With r2SCAN meta-GGA, we obtain for TmPtGe2 [Immm] a plasma frequency ω_p of 3.40 eV, a v_F,rms of 5.64 ×10⁵ m/s, a resistivity–mean free path product (ρλ) of 26.3 ×10⁻¹⁶ Ω m², an ω_p,min of 2.34 eV, a maximum plasma frequency of 4.26 eV and a resistivity–mean free path product along the best axis of 18.3 ×10⁻¹⁶ Ω m².
Calculations on V_O in orthorhombic dithorium oxide phosphate [Cmce] (at (0, 0, 0), Wyckoff 4a) with DD-RSH-CAM yield a (2+/+) double donor level above the valence band of 5.21 eV, a (2+/+) double donor level below the conduction band of 4.05 eV, a (+/0) donor level above the valence band of 7.05 eV, a (+/0) donor level below the conduction band of 2.21 eV, a (0/-) acceptor level above the valence band of 8.29 eV and a (0/-) acceptor level below the conduction band of 0.98 eV.
With r2SCAN meta-GGA, we obtain for hexagonal NbTa₃N₄ (404̄1) [P6̄m2] a specific surface energy of 3.17 J/m^2.
With r2SCAN+SOC, we obtain for orthorhombic CoLuC₂ [Amm2] (shear strain of +2.25% between the [001] and [010] directions) a theoretical bandgap energy of 0.00 eV. In the lab, unstrained CoLuC2 (Amm2) shows a band gap of 0 eV (a metal, no gap).